Calculated properties

Compound; Space group; Case; Functional; Remark; Result; experiment
Lu2WO6(100)/BaO2(001); -; -; r2SCAN+rVV10 with HSE06 band edges; -; "valence offset (film less substrate) -1.12 eV; conduction offset (film less substrate) -0.24 eV"; -
P2 Rh7 Y3; Cmmm; -; r²SCAN; -; "elastic constant (C44) 49.8 GPa; elastic constant (C55) 89.7 GPa; elastic constant (C66) 58.6 GPa"; -
Ag3 Au2 Y3; P-62m; -; r²SCAN; -; states at Fermi level with spin-orbit coupling 0.51 per eV per atom; -
Ba2Al7Ge; P-4m2; -; r²SCAN; -; "quadrupole coupling size (Ge) 51.2 MHz; highest NQR line (Ge) 8.53 MHz"; -
Ba1 Ni1 S3 Zr1; Cmcm; -; r²SCAN; -; "elastic constant (C44) 28.9 GPa; elastic constant (C55) 37.0 GPa; elastic constant (C66) 50.9 GPa"; -
RhAsO4; I41md; electrons; r2SCAN with spin–orbit coupling; The undoped crystal's own electrons and holes change the coefficient by 10 μV/K or more up to 10¹⁸ per cm³ at 300 K, up to 10¹⁹ at 600 K and up to 10²⁰ at 900 K, and the second set's often at heavier doping and lower temperature too. Those values hang on the gap, and on giving electrons and holes the same relaxation time. r2SCAN usually makes a gap too narrow. HSE06 gives these bands a gap of 1.50 eV; "Seebeck coefficient at 900 K (doping 1e+18 per cm³) -165 μV/K; Seebeck coefficient at 900 K (doping 1e+19 per cm³) -168 μV/K; Seebeck coefficient at 900 K (doping 1e+20 per cm³) -168 μV/K; Seebeck coefficient at 900 K (doping 1e+21 per cm³) -66 μV/K"; -
PdInAgCu; P4mm; -; PET-OMAD-S (machine-learned potential); -; lowest optical phonon at the zone centre (negative if imaginary) 103.4 cm⁻¹; -
ordered Sn0.5Ge0.5S; P2_1/m; wavelength: 670, thickness: 2500, diameter: 30, bias: 5, gap: HSE06, bands: semilocal; AMSET (on r2SCAN's bands); -; "mobility of electrons in the photodiode 104.1 cm²/(V s); mobility of holes in the photodiode 49.5 cm²/(V s)"; -
Al1 In1 Nb1 Se5; C2; -; r2SCAN+rVV10; -; formation energy -0.86 eV per atom; -
antimony replacing germanium at the interface between PtGe2(100) and Ge(001); -; 1.55×10¹⁴ atoms/cm²; r²SCAN; "the contact is strongly strained; a lone dopant may differ; an idealized interface; this method failed its lab check"; "energy relative to the main interface site (in place of Ge, in the interior of Ge) 1.34 eV; energy relative to the main interface site (in place of Ge, in the seventh atomic layer of Ge) 1.05 eV; energy relative to the main interface site (in place of Ge, in the third atomic layer of Ge) 0.55 eV; energy relative to the main interface site (in place of Ge, in the first atomic layer of Ge) 0.00 eV; energy relative to the main interface site (in place of Ge, in the first atomic layer of PtGe2) 0.18 eV; energy relative to the main interface site (in place of Ge, in the interior of PtGe2) 0.76 eV"; -
Ge1 Pd8 Sn2; Immm; -; r²SCAN; -; calculated band gap with spin-orbit coupling 0.00 eV; -
ferric borate (FeBO3); P6_3/mmc; -; r2SCAN+U shifted to the HSE06 gap; -; "refractive index at 589 nm (across c) 2.00; refractive index at 589 nm (along c) 1.96"; FeBO3 (R-3c): refractive index = 2.101 (single crystal, at 1150 nm, in the basal plane, spectroscopic ellipsometry), refractive index = 2.022 (single crystal, at 1150 nm, along c, spectroscopic ellipsometry)
Sc3Ti2B4C2H2; R-3m; -; r²SCAN; -; "density 3.90 g/cm³; energy above competing phases 39 meV/atom; cohesive energy 5.94 eV/atom; states at Fermi level 0.20 per eV per atom"; -
La2 Sc1 Y1; C2/m; -; r²SCAN; -; field gradient's asymmetry (Sc) 0.40; -
Al1 As1 S3; C2/m; -; r2SCAN with spin–orbit coupling; The undoped crystal's own electrons and holes change the coefficient by 10 μV/K or more up to 10¹⁸ per cm³ at 900 K, and the second set's often at heavier doping and lower temperature too. Those values hang on the gap, and on giving electrons and holes the same relaxation time. r2SCAN usually makes a gap too narrow. HSE06 gives these bands a gap of 1.98 eV; undoped carriers of each sign (900 K) 5.4e+16 per cm³; -
Ba2 Cu3 O2 Se2; I4/mmm; -; r²SCAN; -; states at the Fermi level 0.24 per eV per atom; -
K2 Np1 Pu1 Te4; P2/m; -; r2SCAN+rVV10; -; "energy above hull 32 meV/atom; cohesive energy 3.98 eV/atom; density 5.97 g/cm³"; -
lithium cerium tetraphosphate (LiCeP4O12); C2/c; -; HSE06; -; "electronic permittivity 2.56; refractive index 1.60; birefringence 0.009; reflectance below the gap 0.053; electronic polarisability 19.0 Å³ per formula unit"; -
Fm-3m LaSe(100) on Pbcn Mo2C(101); -; -; r2SCAN+rVV10; -; "work of separation 2.02 J/m²; shortest distance across 2.54 Å; contact potential -2.07 eV"; -
La4 Se3 Zn1; I4/mmm; -; r2SCAN+rVV10; -; "elastic constant (C11) 160 GPa; elastic constant (C12) 22.3 GPa; elastic constant (C13) 20.4 GPa; elastic constant (C33) 157 GPa; elastic constant (C44) 21.5 GPa; elastic constant (C66) 22.0 GPa"; -
Se2 Tb1 Tl1(10-110); R-3m; terminated by Se over TlTb, from the bulk band edges; r2SCAN+rVV10; 4f levels left out; surface electron affinity 3.10 eV; -
ordered Sc0.125Ga0.875N; Cm; nitrogen antisite on the gallium site (NGa), 4b site (0.34, 0.25, 0.17), under growth conditions most favorable to the defect; r2SCAN with HSE06 band edges; further charges may be stable; formation energy with Fermi level in mid gap 7.97 eV; -
tantalum digermanide (TaGe2); P6_422; keeping the TaSi2 lattice; r²SCAN; -; lowest optical phonon at the zone centre (negative if imaginary) 90.61 cm⁻¹; -
Ba1 Co1 F6 Zn1; C2/c; -; r2SCAN+U; -; site moments (Co) 2.64 μB; -
ordered Ba0.5Sr0.5Au2; P6/mmm; -; r²SCAN; -; "permittivity at 633 nm (ε1) -0.84; permittivity at 633 nm (ε2) 15"; -
monoclinic hafnium dioxide; P2_1/c; interstitial hydrogen (H_{i}), under the most favorable growth conditions for the defect; r2SCAN with HSE06 band edges; -; formation energy with Fermi level in mid gap 1.10 eV; -
Ga2 Ni1 Zr2; C2/m; -; r²SCAN; -; formation energy -0.65 eV per atom; -
cubic sodium tungsten bronze (NaWO3); -; -; r2SCAN+U; -; volume 11.7 Å³ per atom; volume = 11.50 Å³/atom (diffraction)
antifluorite Mg2Sn; Fm-3m; -; vdW-DF2; -; "elastic constant C33 57.3 GPa; elastic constant C44 26.5 GPa; elastic constant C66 26.5 GPa"; C44 = 36.6 GPa (sound velocities)
LaRu2Ga3; Cmcm; -; r²SCAN; -; "interband ε2 (3 eV) 9.1; interband ε2 (5 eV) 8.9"; -
Ni(111) deposited on Ti-terminated Ti2SC(0001); -; -; r2SCAN+rVV10; -; "work of separation 4.97 J/m²; work of adhesion (at most twice the metal's surface energy) 4.94 J/m²; spacing 2.16 Å"; -
orthorhombic barium fluoride; Pnma; substitutional strontium on the barium site (SrBa); r2SCAN with HSE06 band edges; further charges may be stable; "unpaired electrons (charge +1) 1; unpaired electrons (charge 0) 0.00"; -